Within PET-OMAD-S (machine-learned potential), Nb3VFe4Sb4 (P-43m) is found to have an orientation-averaged linear thermal expansion coefficient αL(300 K) of 8.388 ppm/K, a Grüneisen coefficient at a temperature of 300 K of 1.892, a heat capacity at constant pressure (300 K) of 279.2 J/(mol K) and an entropy S at T = 298.15 K of 345.8 J/(mol K).
CaCN2 (C2/m) was studied in DFT (PBEsol), where its orientation-averaged linear thermal expansion coefficient αL(300 K) equals 9.290 ppm/K, its Grüneisen coefficient at a temperature of 300 K equals 0.975, its heat capacity at constant pressure (300 K) equals 68.88 J/(mol K) and its entropy S at T = 298.15 K equals 70.84 J/(mol K). As measured, CaCN2 (F5_1, R-3m) has a heat capacity of 83.2 J/(mol K) (298 K) and a standard entropy of 81.6 J/(mol K) (298 K).
Ru3Ni (P-6m2) was studied in PET-OMAD-S (machine-learned potential), where its entropy S at T = 298.15 K equals 112.12 J/(mol K).
Within DFT (PBEsol), Heusler LuPd2Pb (Fm-3m) is found to have a lowest Γ-point phonon frequency excluding acoustic modes (imaginary reported as negative) of 75.79 cm⁻¹, an orientation-averaged linear thermal expansion coefficient αL(300 K) of 17.39 ppm/K, a Grüneisen coefficient at a temperature of 300 K of 2.770, a heat capacity at constant pressure (300 K) of 103.64 J/(mol K) and an entropy S at T = 298.15 K of 197.72 J/(mol K).
rocksalt PbTe (Fm-3m) was studied in DFT (PBEsol), where its orientation-averaged linear thermal expansion coefficient αL(300 K) equals 18.16 ppm/K, its Grüneisen coefficient at a temperature of 300 K equals 1.998, its heat capacity at constant pressure (300 K) equals 50.98 J/(mol K) and its entropy S at T = 298.15 K equals 108.54 J/(mol K). Experiment gives PbTe (Fm-3m) a linear thermal expansion coefficient of 19.8 10⁻⁶/K (298 K), a Grüneisen parameter of 2.03 (rocksalt, X-ray diffraction), a heat capacity of 50.7 J/(mol K) and a standard entropy of 110 J/(mol K) (298.15 K, evaluated compilation).
Within PET-MAD, harmonic (on a structure that the potential relaxed and DFT didn't), NaAuTe (P63/mmc) (element: Na) is found to have a MLIP ratio of the top to the bottom of the first phonon gap (1 if gapless) of 1.08, a MLIP zero-point energy E_ZPE of 15.9 meV atom⁻¹, a vibrational entropy at 298 K from a machine-learning potential of 157.2 J/(mol K), a harmonic heat capacity at 298 K by a learned potential of 73.5 J/(mol K), a sodium phonon band centre from a machine-learned interatomic potential of 100 cm⁻¹ and a 1D u_rms (Na, 298 K, ML potential) of 0.213 Å.
Within harmonic phonons (r2SCAN+U, with PBEsol+U's Born charges), LiCo2AlO4 (Pmn2_1) is found to have a r2SCAN+U vibrational entropy S_vib at 298 K of 136.8 J/(mol K), a lowest phonon frequency at cell-doubling wave vectors (r2SCAN+U, negative if imaginary) of 78 cm⁻¹, an upper limit over lower limit of the lowest-frequency gap in the r2SCAN+U phonon spectrum (set to 1 without a gap) of 1.08, a max. phonon frequency at q = 0 (r2SCAN+U, without NAC) of 734 cm⁻¹, an imaginary soft-mode frequency from r2SCAN with a Hubbard U correction (most negative value, 0 if none) of 0 cm⁻¹ and a minimum Γ-point optical phonon frequency using r2SCAN with a Hubbard U correction (imaginary modes negative) of 109 cm⁻¹.
YPtAl (Pnma) was studied in PET-MAD, by thermodynamic integration, where its melting point predicted by a universal machine-learning interatomic potential equals 1828 K, its heat of fusion by a universal potential equals 87.3 kJ/mol and its volume change on fusion calculated with a universal interatomic potential equals 7.1 %.
galena (PbS) (Fm-3m) was studied in DFT (LDA), where its Grüneisen coefficient at a temperature of 300 K equals 2.157, its heat capacity at constant pressure (300 K) equals 49.90 J/(mol K) and its entropy S at T = 298.15 K equals 87.88 J/(mol K). As measured, PbS (Fm-3m) has a Grüneisen parameter of 1.94 (derived from expansion, compressibility and heat capacity), a heat capacity of 50.2 J/(mol K) (galena, 282 K) and a standard entropy of 91.3 J/(mol K) (cubic, 298 K).
AuTa (P4/mmm) was studied in DFT (PBEsol), where its entropy S at T = 298.15 K equals 84.90 J/(mol K).
Within DFT (PBE), AlB2-type ZrB2 is found to have a lowest Γ-point phonon frequency excluding acoustic modes (imaginary reported as negative) of 448.7 cm⁻¹, an orientation-averaged linear thermal expansion coefficient αL(300 K) of 4.991 ppm/K, a basal-plane linear expansion coefficient α⊥ at 300 K of 4.382 ppm/K, a linear thermal expansion coefficient parallel to the c axis at 300 K of 6.208 ppm/K, a Grüneisen coefficient at a temperature of 300 K of 1.362 and a heat capacity at constant pressure (300 K) of 49.05 J/(mol K). Experiment gives it a linear thermal expansion coefficient of 6.8 10⁻⁶/K (AlB2 type), a linear thermal expansion coefficient of 6.8 10⁻⁶/K (hexagonal, in the basal plane, 298 to 1273 K), a linear thermal expansion coefficient of 5.9 10⁻⁶/K (along c, 300 K, high-temperature X-ray powder diffraction) and a heat capacity of 11.53 cal/(mol K) (single crystal, 298.15 K).
Within PBEsol, harmonic, LiRh2Sb (Fm-3m) (element: Sb) is found to have an edge ratio ν_high/ν_low of the lowest-frequency vibrational band gap calculated with PBEsol (1 if no gap opens) of 1.8, an E_ZPE from PBEsol phonons of 40.0 meV atom⁻¹, a vibrational entropy at 298 K (PBEsol) of 115.6 J/(mol K), an average Sb vibrational frequency (PBEsol) of 164 cm⁻¹, an antimony mean force constant ⟨F⟩ calculated with PBEsol of 216 N/m and a PBEsol rms displacement of Sb along one axis at 0 K of 0.0316 Å.
Within DFT (PBEsol), alpha-GeTe (R3m) is found to have a lowest Γ-point phonon frequency excluding acoustic modes (imaginary reported as negative) of 73.69 cm⁻¹, an orientation-averaged linear thermal expansion coefficient αL(300 K) of 13.55 ppm/K, a basal-plane linear expansion coefficient α⊥ at 300 K of 16.66 ppm/K, a linear thermal expansion coefficient parallel to the c axis at 300 K of 7.342 ppm/K, a Grüneisen coefficient at a temperature of 300 K of 1.124 and a heat capacity at constant pressure (300 K) of 49.44 J/(mol K). Experiment gives it a linear thermal expansion coefficient of 23 10⁻⁶/K (298 K) and a heat capacity of 51.88 J/(mol K) (298 K).
Within DFT (PBEsol), rutile GeO2 is found to have an orientation-averaged linear thermal expansion coefficient αL(300 K) of 5.593 ppm/K, a Grüneisen coefficient at a temperature of 300 K of 1.224, a heat capacity at constant pressure (300 K) of 52.38 J/(mol K) and an entropy S at T = 298.15 K of 42.33 J/(mol K). As measured, it has a linear thermal expansion coefficient of 4.51 10⁻⁶/K (tetragonal, 300 K, directional average), a Grüneisen parameter of 1.166 (rutile, 293 K, thermal, from Hill average bulk modulus, ultrasonic pulse), a heat capacity of 50.166 J/(mol K) (tetragonal, 298 K) and a standard entropy of 39.748 J/(mol K) (tetragonal, 298 K).
Within PET-OMat, anharmonic (SCPH), at 300 K, on a structure that the potential relaxed and DFT didn't, AcGaGe (I41md) (temperature: 300) is found to have a volume at 300 K from SCPH with a machine-learned potential of 26.25 Å³/atom and a vibrational entropy at 300 K from SCPH with a machine-learning potential of 132.9 J/(mol K).
Hf2ZrC2N (I4mm) was studied in DFT (PBEsol), where its lowest Γ-point phonon frequency excluding acoustic modes (imaginary reported as negative) equals 136.3 cm⁻¹, its orientation-averaged linear thermal expansion coefficient αL(300 K) equals 5.507 ppm/K, its Grüneisen coefficient at a temperature of 300 K equals 1.643, its heat capacity at constant pressure (300 K) equals 115.74 J/(mol K) and its entropy S at T = 298.15 K equals 117.30 J/(mol K).
AlBNP (R3m) was studied in PET-OMAD-S (machine-learned potential), where its entropy S at T = 298.15 K equals 44.84 J/(mol K).
HfIrSi (P-62m) was studied in a learned potential, harmonic, on a structure that the potential relaxed and DFT didn't, where its MLIP ratio of the top to the bottom of the first phonon gap (1 if gapless) equals 1.04, its MLIP zero-point energy E_ZPE equals 38.0 meV atom⁻¹ and its vibrational entropy at 298 K from a machine-learning potential equals 93.9 J/(mol K).
Within harmonic phonons (r2SCAN+U, with PBE+U's Born charges), NiF3 (R-3) is found to have an upper limit over lower limit of the lowest-frequency gap in the r2SCAN+U phonon spectrum (set to 1 without a gap) of 1.22, a r2SCAN+U ZPE of 62.5 meV atom⁻¹, a r2SCAN+U vibrational entropy S_vib at 298 K of 78.0 J/(mol K) and a harmonic isochoric heat capacity at 298 K from r2SCAN with a Hubbard U correction of 78.8 J/(mol K).
Sc2SnSe4 (Pnma) was studied in a learned potential, harmonic, at constant volume, on a structure that the potential relaxed and DFT didn't, where its harmonic heat capacity at 298 K by a learned potential equals 165.9 J/(mol K).
La2Si6O15 (R-3c) was studied in a learned potential, harmonic, on a structure that the potential relaxed and DFT didn't, where its MLIP ratio of the top to the bottom of the first phonon gap (1 if gapless) equals 1.02, its MLIP zero-point energy E_ZPE equals 95.0 meV atom⁻¹ and its vibrational entropy at 298 K from a machine-learning potential equals 363 J/(mol K).
CaAuAl (Pnma) was studied in a learned potential, quasi-harmonic to first order, at constant pressure, on a structure that the potential relaxed and DFT didn't, where its constant-pressure heat capacity at 300 K from a machine-learning potential equals 72.3 J/(mol K).
Within harmonic phonons (r2SCAN+U, with PBE+U's Born charges), GaCrF6 (R-3) is found to have a r2SCAN+U vibrational entropy S_vib at 298 K of 160.8 J/(mol K), a lowest phonon frequency at cell-doubling wave vectors (r2SCAN+U, negative if imaginary) of 92 cm⁻¹, an upper limit over lower limit of the lowest-frequency gap in the r2SCAN+U phonon spectrum (set to 1 without a gap) of 1.05, a max. phonon frequency at q = 0 (r2SCAN+U, without NAC) of 657 cm⁻¹, an imaginary soft-mode frequency from r2SCAN with a Hubbard U correction (most negative value, 0 if none) of 0 cm⁻¹ and a minimum Γ-point optical phonon frequency using r2SCAN with a Hubbard U correction (imaginary modes negative) of 149 cm⁻¹.
SrOs4As12 skutterudite was studied in a learned potential, quasi-harmonic to first order, at constant pressure, on a structure that the potential relaxed and DFT didn't, where its constant-pressure heat capacity at 300 K from a machine-learning potential equals 401 J/(mol K).